Simulation summary

Formula, Space group, Case, Method, Result, measured
LiH3N3C3O3Cl, R3m, -, HSE06, calculated widest gap near the Fermi level 6.412 eV; calculated gap between filled and empty levels 6.412 eV, -
Co2Cu3Fe3, "Pm, #6", -, PET-OMat-S (machine-learned potential), volume 11.5 Å³/atom, -
EuMg2Bi2, P-3m1, -, HSE06, electronic permittivity 11.5; refractive index 3.38; birefringence 0.027; reflectance below the gap 0.296; electronic polarisability 28.5 Å³ per formula unit, -
LiLa2CuO2Se2, "P-4m2, #115", -, r2SCAN, lowest optical phonon at the zone centre (negative if imaginary) 65.36 cm⁻¹; mean electronic relative permittivity 6.177; long-wavelength refractive index (mean over directions) 2.485; birefringence (extraordinary less ordinary index) -0.122, -
Hf2Sn, "Cmmm, #65", -1% biaxial strain in the (100) plane, HSE06, lowest optical phonon at the zone centre (negative if imaginary) 88.33 cm⁻¹, -
alpha-TeO2, P41212, pH: 7, "a Pourbaix diagram (r2SCAN, with tabulated energies of ions and oxides)", "driving force to decompose in water at pH 7 and 1.23 V 0.26 eV per atom; share of its atoms other than O and H that dissolve or leave as gas at pH 7 and 1.23 V 100 %; volume of the solids with oxygen that it turns into at pH 7 and 1.23 V, over its own 0.0", -
Sc5OsPd4, P4/mmm, -, HSE06, energy of formation -0.98 eV/atom, -
Li4Sc3InS8, "R-3m, #166", -, r2SCAN, volume 18.2 Å³/atom, -
LaLiO2, "R-3m, #166", -, MACE-MPA-0 (machine-learned potential), lowest optical phonon at the zone centre (negative if imaginary) 174.0 cm⁻¹, -
PdTc2O8, "P-4, #81", -, HSE06, calculated band gap 2.71 eV, -
Sb2Te3, "P-3m1, #164", "atomically thin sheet, 3 layers", HSE06+D3, surface electron affinity 4.17 eV, -
Cs3La2BiSe6, C2/m, -, r2SCAN+rVV10, energy above hull 2 meV/atom; cohesive energy 4.17 eV/atom; density 5.38 g/cm³; formation energy with spin-orbit coupling -1.677 eV/atom, -
SrNiGaGe2, "I-4m2, #119", -, r2SCAN, mean Bader charge (Sr) 1.35 e; mean Bader charge (Ni) -0.26 e; mean Bader charge (Ga) 0.20 e; mean Bader charge (Ge) -0.64 e, -
Li4MnNp3Se8, "R-3m, #166", -, r2SCAN, field gradient Vzz (Mn) 0.13 ×10²¹ V/m²; field gradient's asymmetry (Mn) 0.00; quadrupole coupling size (Mn) 1.02 MHz; highest NQR line (Mn) 0.305 MHz, -
Zr3N2, "R-3c, #167", "neutral missing nitrogen atom, 30-atom cell", r2SCAN, mean outward shift of the defect site's first shell of neighbours 0.055 Å; largest shift of a host atom 0.060 Å, -
Sc2CoAl4Ge2, I4/mmm, -, r2SCAN, resistivity at 300 K (a) 18 μΩ cm; resistivity at 300 K (c) 58 μΩ cm, -
ordered Al0.875In0.125, "Fm-3m, #225", -, PBEsol, density of states within about 0.2 eV of the Fermi level 0.422 states/eV per atom, -
LiNiSn, F-43m, (111) surface, RPBE, adsorption energy of H by RPBE -0.37 eV, -
Ba3Sc4O9, "R-3, #148", at 300 K, r2SCAN, lattice thermal conductivity within one 100 nm grain (a) 2.4 W/(m K); lattice thermal conductivity within one 100 nm grain (b) 2.4 W/(m K); lattice thermal conductivity within one 100 nm grain (c) 2.1 W/(m K), -
RhIrPt2, "Pmm2, #25", -, r2SCAN, nearest neighbours (Rh–Pt) 2.67 Å; nearest neighbours (Ir–Pt) 2.69 Å, -
V5WMn6, "Cmmm, #65", -, r2SCAN, field gradient Vzz (W) -1.16 ×10²¹ V/m²; field gradient's asymmetry (W) 0.54, -
Hf5IrZn4, "P4/mmm, #123", -, r2SCAN, resistivity times mean free path along worst axis 55.8 ×10⁻¹⁶ Ω m², -
Cs2UO2Cl4, "C2/m, #12", -, r2SCAN and r2SCAN+rVV10, electronic permittivity 2.87; ionic permittivity 2.78; refractive index 1.69; birefringence 0.117; reflectance below the gap 0.066; electronic polarisability 23.4 Å³ per formula unit, "refractive index = 1.614 (at 589 nm, least principal value)"
La3SbBiAs, "C2/c, #15", at 1.5 GPa, HSE06, density of states within about 0.4 eV of the Fermi level 0.103 states/eV per atom, -
VTlH, "Pmm2, #25", -, r2SCAN, density 9.25 g/cm³; energy above competing phases 40 meV/atom; cohesive energy 3.18 eV/atom; states at Fermi level 0.27 per eV per atom, -
Fr2KZrOF5, "I4mm, #107", -, r2SCAN, volume 20.6 Å³/atom, -
TcH3C2O2Cl2, "P-1, #2", -, r2SCAN+rVV10 and HSE06, static permittivity 4.6, -
CrB-type NbB, "Cmcm, #63", "inner-shell 1s electrons of B atoms, reference: ZrB2, in space group 191", r2SCAN, binding energy from the Fermi level 187.71 eV; binding energy shift -0.19 eV; initial state part of the shift 0.00 eV; screening part of the shift -0.19 eV, -
Pb2CdUO8, "Cmmm, #65", -, HSE06, calculated band gap 2.50 eV, -
MgLaPt2Al2, "P-3m1, #164", -, r2SCAN+SOC, calculated band gap 0.00 eV, -
YSi/AlGaAs2(110) metal-semiconductor junction, -, -, r2SCAN, interface energy -0.47 J/m², -
AgCd2InSe4, "I-42m, #121", -, PBEsol, volume 27.8 Å³/atom, -